Computed values

DFT-r2SCAN gives tetragonal Ag2Bi2ZrO4Se2 in I4/mmm (+1.5% biaxial (001) strain at constant perpendicular cell length) an orientationally averaged effective hole mass (harmonic average) of 0.684 mₑ, a median optical transition energy E_med of 4.339 eV, an E(ε) − E(0) of 6.630 meV atom⁻¹ and an average in-plane stress (σxx + σyy)/2 (tensile > 0) of 4.364 GPa.
DFT-r2SCAN gives tetragonal Pd4Ag3Sb in I4/mmm a magnitude of CQ(Sb) of 63.9 MHz and a highest ν_NQR(Sb) of 19.2 MHz.
DFT-r2SCAN gives tetragonal Zn3MnSe4 in I-42m (for T = 600 K) an a-axis lattice thermal conductivity of a single 100 nm grain of 3.3 W/mK, an intragranular κ_lat along the b axis (grain size 100 nm) of 3.3 W/mK and a single-grain lattice thermal conductivity κl (c axis, 100 nm grain) of 3.2 W/mK.
r2SCAN+rVV10 shifted to the HSE06 gap gives monoclinic KYGeS4 in P21 a n(0) of 2.20, an optical dielectric constant of 4.85, a real part of the complex refractive index at 589 nm of 2.29, a long-wavelength birefringence of 0.104, a birefringence at a wavelength of 589 nm of 0.125 and a constringence of 18.
vdW-DF2 predicts that HgIn2S4 in Fd-3m has a ΔEf of -0.43 eV per atom.
SevenNet-0 (machine-learned potential) gives orthorhombic ordered CuIn0.5Ga0.5SeS in Fmm2 a lowest zone-center optical phonon frequency (negative if imaginary) of 57.41 cm⁻¹.
DFT-PBEsol predicts that tetragonal PuGa in I4/mmm ([110] axis strained by +2.25%, remaining dimensions unchanged) has a mean NN distance of 2.853 angstrom, a smallest first-neighbour distance of gallium of 2.648 angstrom and a largest Ga–ligand distance in the first coordination shell of 2.648 angstrom.
DFT-r2SCAN predicts that Sr2RhIrN2 in Pmmm has a ΔEf of -0.69 eV per atom.
DFT-r2SCAN predicts that rhombohedral Ba8W3Re2O24 in R-3m has a Re-site Vzz of 7.32 ×10²¹ V/m², a (Vxx − Vyy)/Vzz at the Re site of 0.00, a magnitude of CQ(Re) of 343 MHz and a highest ν_NQR(Re) of 103 MHz.
DFT-r2SCAN predicts that cubic VMnAl2 in F-43m (ε_[110] = -1%, uniaxial) has a lowest zone-center optical phonon frequency (negative if imaginary) of 212.4 cm⁻¹.
DFT-r2SCAN predicts that tetragonal La2YAu2 in P4/mbm has a density of electronic states at εF of 1.01 per eV per atom.
Boltzmann equation in the hybrid HSE06 predicts that KNa5AlAs3 in P-1 (temperature: 300) has a Tr(κph)/3 at 300 K at the HSE06 level of 0.53 W/mK, a lattice thermal conductivity along the least conductive direction at 300 K (BTE, HSE06) of 0.44 W/mK, an anisotropy factor κ_lat(max)/κ_lat(min) at T = 300 K from the BTE with the HSE06 hybrid functional of 1.31, a mean relative phonon linewidth at 300 K (BTE, HSE06) of 7.71 % and a relative coherence contribution to the lattice thermal conductivity at 300 K (BTE, HSE06) of 52.37 %.
DFT-r2SCAN gives tetragonal TbCo9Si2 in I41/amd an avg. Bader vol. (Tb) of 15.4 Å^3, an avg. Bader vol. (Co) of 12.0 Å^3 and an avg. Bader vol. (Si) of 11.5 Å^3.
DFT-r2SCAN predicts that Mg3Sb2 in P-3m1 (temperature: 300) has a c-axis lattice thermal conductivity at 300 K from the Boltzmann transport equation with r2SCAN of 1.49 W/mK. Experiment gives it a thermal conductivity of 2.08 W/(m K) (295 K).
r2SCAN with HSE06 band edges gives a Cl-on-O substitution in rhombohedral Ba2Zr7O16 in R-3 (Wyck. 18f, x/a = 0.01, y/b = 0.27, z/c = 0.96) (remark: further charges may be stable) a zero-phonon energy for hole capture at a centre of charge 0 of 4.67 eV, a structural relaxation energy after a defect of charge 0 captures a hole of 0.96 eV, an average phonon energy for hole capture in charge state 0 of 62 meV, a lower-bound Huang-Rhys factor for capture of a hole by the defect with charge 0 of 15.4, a classical NMP hole-capture barrier (initial charge state 0) of 3.58 eV and a PL band maximum ħω_max for radiative capture of a VBM hole in charge state 0 of 3.71 eV.
DFT-r2SCAN predicts that tetragonal Zr2Al3 in P4/m has a Fermi-level DOS projected onto Zr 4d orbitals (per eV per Zr atom) of 0.85 and a Fermi-level DOS projected onto Al 3p orbitals (per eV per Al atom) of 0.19.
DFT-r2SCAN predicts that tetragonal MnGaAs2 in I-42d has an elastic shear modulus of 9 GPa and a Young's modulus of 27 GPa.
DFT-r2SCAN gives monoclinic Nb5V2Mo5 in C2/m a density of electronic states at εF of 0.72 per eV per atom.
DFT-r2SCAN gives Cu4Ga3AlSe8 in P1 (remark: signs depend on the cell's orientation) a r52 Pockels coefficient of 1.61 pm/V, a r22 Pockels coefficient of 0.12 pm/V, a r12 Pockels coefficient of -0.12 pm/V, a r61 Pockels coefficient of -0.12 pm/V, a r33 Pockels coefficient of -0.11 pm/V and a r42 Pockels coefficient of 0.09 pm/V.
r2SCAN + spin-orbit coupling gives tetragonal Al2BiSb in I-42d (remark: The undoped crystal's own electrons and holes change the coefficient by 10 μV/K or more up to 10¹⁸ per cm³ at 900 K, and the second set's often at heavier doping and lower temperature too. Those values hang on the gap, and on giving electrons and holes the same relaxation time. r2SCAN usually makes a gap too narrow. HSE06 gives these bands a gap of 0.86 eV) an intrinsic a-axis conductivity normalised by the relaxation time τ at 600 K of 0.0028 ×10¹⁸ per Ω m s, an intrinsic a-axis conductivity normalised by the relaxation time τ at 900 K of 0.073 ×10¹⁸ per Ω m s, a c-axis electrical conductivity per relaxation time σ/τ of the undoped material at 600 K of 0.0027 ×10¹⁸ per Ω m s and a c-axis electrical conductivity per relaxation time σ/τ of the undoped material at 900 K of 0.068 ×10¹⁸ per Ω m s.
r2SCAN + spin-orbit coupling predicts that orthorhombic MgV2O6 in Amm2 has a valence-band spin splitting Δv of 0.00 meV and a spin splitting of the conduction band of 0.00 meV.
DFT-r2SCAN gives orthorhombic V5FeRu6 in Cmmm a free-carrier plasma frequency of 4.33 eV, an rms band velocity at the Fermi level of 3.29 ×10⁵ m/s, a resistivity–mean free path product (ρλ) of 9.44 ×10⁻¹⁶ Ω m², a smallest principal plasma frequency of 4.25 eV, a Drude plasma energy (maximum over directions) of 4.44 eV and a resistivity × MFP along the best axis of 8.76 ×10⁻¹⁶ Ω m².
DFT-r2SCAN predicts that Mg4Rh5Zn in P4/mmm has a rhodium 4d occupation number per atom of 8.8, a DOS-weighted average of E − EF over occupied Rh 4d states of -1.76 eV, a zinc 3d occupation number per atom of 10 and a DOS-weighted average of E − EF over occupied Zn 3d states of -6.62 eV.
DFT-PBEsol gives neutral interstitial As in orthorhombic In7P3As4 in Imm2 (28-atom simulation cell) a theoretical HOMO-LUMO energy gap ΔEHL of 0.000 eV.
DFT-r2SCAN gives MgZrTi2C in P4/mmm a λ_dip (reflectance) of 530 nm and a dip reflectance of 47 %.
DFT-r2SCAN predicts that rhombohedral Cu3Sn3S8 in R-3m has a theoretical band gap of 0.00 eV.
Boltzmann equation in PET-MAD, on a structure that the potential relaxed and DFT didn't gives ZnBeSe2 in P-4m2 (temperature: 300, grain: 20) an average lattice thermal conductivity at 300 K for a grain size of 20 nm (BTE, machine-learning potential) of 5.24 W/mK.
DFT-r2SCAN predicts that SrPdBN in P4/nmm has a surface energy for the energetically favored orientation and termination of 0.65 J/m2.
DFT-r2SCAN predicts that the (0001) surface of Ag4CuS2 in R-3m (7.1 Å film) has a DOS near EF (about ±0.2 eV) of 0.470 states/eV per atom.
r2SCAN+rVV10 with HSE06 band edges predicts that P-1 Fe3Al2Si3(001) covered by P-6m2 molybdenum phosphide (10-11) (remark: this method failed a lab check: a barrier's change between two metals on one substrate) has an Ec − EF at the interface of 0.78 eV and an EF − Ev at the interface of 0.23 eV.
r2SCAN with HSE06's shift gives amorphous Sb51Si13Te36 (remark: a learned potential made the glass) a RI at 1550 nm of 5.036.
DFT-r2SCAN gives tetragonal BaCr2As2 in I4/mmm a magnitude of CQ(Cr) of 7.15 MHz, a highest ν_NQR(Cr) of 3.58 MHz, an As-site Vzz of 5.69 ×10²¹ V/m², a (Vxx − Vyy)/Vzz at the As site of 0.00, a magnitude of CQ(As) of 42.8 MHz and a highest ν_NQR(As) of 21.4 MHz.